Calculated properties

With r2SCAN+rVV10 with HSE06 band edges, we obtain for V_Cu in CuGaSeTe (No. 9) an ε(0/−1) − E_v of 0.04 eV and an E_c − ε(0/−1) of 1.32 eV.
Calculations on CF5NS2 (No. 2) with HSE06+D3 yield a lattice parameter a of 4.836 angstrom, a lattice constant b of 7.337 angstrom, a lattice constant c of 7.946 angstrom, a D_calc of 2.197 g/cm3, an average nearest-neighbor distance of 1.492 angstrom and a minimum distance from C to its nearest neighbors of 1.215 angstrom. Measurements on CF5NS2 (P-1) find a = 4.851, b = 7.407, c = 7.946 Å (single crystal, low-temperature single-crystal X-ray diffraction, on the paper's own axes).
With r²SCAN, we obtain for Sc4CBi2 (I4/mmm) a C atomic magnetic moment μ(C) of -0.06 Bohr magnetons.
With r2SCAN+U, we obtain for Co3NiO8Pb (No. 12) an elastic tensor component C44 of 44.7 GPa, an elastic tensor component C55 of 58.5 GPa, an elastic tensor component C66 of 85.7 GPa, an elastic tensor component C15 of 9.2 GPa, an elastic tensor component C25 of -9.1 GPa and an elastic tensor component C35 of 1.3 GPa.
With r2SCAN+U, we obtain for CrF3 (R-3c) (at 600 K) a lattice thermal conductivity (k_L) of 9.0 W/(m K), a κ_L (isotopically pure) of 9.0 W/(m K), a lattice thermal conductivity at a grain size of 100 nm of 7.2 W/(m K), a lattice thermal diffusivity of 2.7 mm²/s, a C_V/V of 3.35 MJ/(m³ K) and a heat-capacity-weighted anharmonic linewidth-to-frequency ratio in percent of 2.8.
Calculations on an In0.6875Ga0.3125As0.625P0.375/InP heterostructure, strained to InP (001) with HSE06 + spin-orbit coupling yield a CBO (second layer relative to the first layer) of 0.238 eV, a VBO (first layer relative to the second layer) of 0.309 eV, a theoretical band gap of the first layer of 0.836 eV and a theoretical band gap of the second layer of 1.384 eV.
Calculations on a film of monoclinic Y2MoO6 (100) on cubic AlP (100) with r2SCAN+rVV10 yield a closest atomic contact across the interface of 1.67 angstrom.
With r²SCAN, we obtain for CuIrScSi2 (No. 119) a CIE L* of 77, a CIELAB a* of -1, a CIELAB b* of 9 and a C* value in CIELAB color space of 9.
Calculations on Al5Mn2Sc (No. 139) with HSE06 yield a density of states within about 0.2 eV of the Fermi energy of 0.303 states/eV per atom, a spin polarization around the Fermi energy of -28.01 % and a largest local spin magnetic moment μ_spin of 3.674 Bohr magnetons.
Calculations on MnO8S2 (No. 12) with r2SCAN+U+rVV10 yield an elastic tensor component C11 of 20.3 GPa, an elastic tensor component C12 of 14.8 GPa, an elastic tensor component C13 of 7.2 GPa, an elastic tensor component C22 of 19.8 GPa, an elastic tensor component C23 of 14.0 GPa and an elastic tensor component C33 of 177 GPa.
With HSE06, we obtain for a configurationally random alloy of AlNb0.65Ta0.35O4 (No. 12) a conduction band edge near k = (0.45, 0, 0.31) relative to the VBM of 5.24 eV, a conduction band edge near k = (0.83, 0, −0.17) relative to the VBM of 5.32 eV, a conduction band edge near k = (0.03, 0.43, 0.48) relative to the VBM of 5.53 eV and a conduction band edge near k = (0.11, 0.42, −0.3) relative to the VBM of 5.56 eV.
Calculations on amorphous Si58La30Ca12 oxide with r2SCAN+rVV10 (remark: a learned potential made the glass) yield a c_v (harmonic, 500 K) of 0.631 J/g·K and a c_v (harmonic, 600 K) of 0.662 J/g·K.
With PBEsol+U, we obtain for AsCaNaO4 (No. 82) a mean electronic dielectric constant ε_∞ of 2.521, a direction-averaged n(0) of 1.588 and a Δn (n_e − n_o) of 0.069.
Calculations on B2 AuMg (No. 221) with PBEsol + spin-orbit coupling yield a superconducting gap Δ of 0.033 meV, a λ_L of 27 nm, a coherence length of 5900 nm, a γ (with electron-phonon mass enhancement) of 1.9 mJ/(K² mol of formula units), a N_↑(E_F) + N_↓(E_F) of 0.28 per eV per atom and a plasma energy ħω_p of 8.6 eV.
Calculations on SiYZn3 (No. 107) with r²SCAN yield a Tc with μ* = 0.10 of 0.00 K and a Tc with μ* = 0.16 of 0.00 K.
Calculations on Ag2S2Se2SiSr (No. 5) with HSE06 + spin-orbit coupling yield an undoped electrical conductivity over relaxation time along the best-conducting direction at 900 K of 0.0010 ×10¹⁸ per Ω m s, a second-largest eigenvalue of the σ/τ tensor at zero doping and 900 K of 0.00075 ×10¹⁸ per Ω m s and an undoped σ/τ along the least conducting axis at 900 K of 0.00043 ×10¹⁸ per Ω m s.
With r²SCAN, we obtain for C2N2TaZr3 (No. 166) a volume-specific absorption cross-section σ_abs/V of a small sphere in H₂O (400–700 nm) of 38 μm²/μm³ and a volume-specific absorption cross-section σ_abs/V of a small sphere in H₂O (700–1350 nm) of 2.2 μm²/μm³.
Calculations on As2CsTe2ThY2 (No. 166) with r²SCAN yield a D_calc of 6.17 g/cm3, a cohesive energy of the solid of 4.80 eV per atom and a D(E_F) of 0.222 per eV per atom.
Calculations on Co2MnPt8 (No. 12) with r²SCAN yield a volume per atom of 14.6 Å³ per atom.
Calculations on Lu2Mn2O7 (Fd-3m) with r²SCAN yield a modulus of elasticity in shear of 126 GPa and an E-modulus of 318 GPa.
With r2SCAN+U, we obtain for Mo2NiO8Tl (No. 164) an electron occupation of the 4d subshell per molybdenum atom of 3.4, a Mo 4d-band center vs. VBM (occupied states) of -4.66 eV, an electron occupation of the 2p subshell per oxygen atom of 4.8 and an O 2p-band center vs. VBM (occupied states) of -3.14 eV.
With PBEsol, we obtain for MgSc2HfN4 (P2/m) (+3% uniaxial strain along [100]) a volume per atom of 11.3 Å³ per atom.
With r²SCAN, we obtain for NiPTi (No. 11) an absorptive part of the interband relative permittivity at 0.5 eV of 52, an absorptive part of the interband relative permittivity at 0.75 eV of 36, an absorptive part of the interband relative permittivity at 1 eV of 28, an absorptive part of the interband relative permittivity at 1.25 eV of 23, an absorptive part of the interband relative permittivity at 1.5 eV of 23 and an absorptive part of the interband relative permittivity at 2 eV of 23.
Calculations on NbPd4Pt (Cmmm) with r²SCAN yield a ΔE_f of -0.41 eV per atom.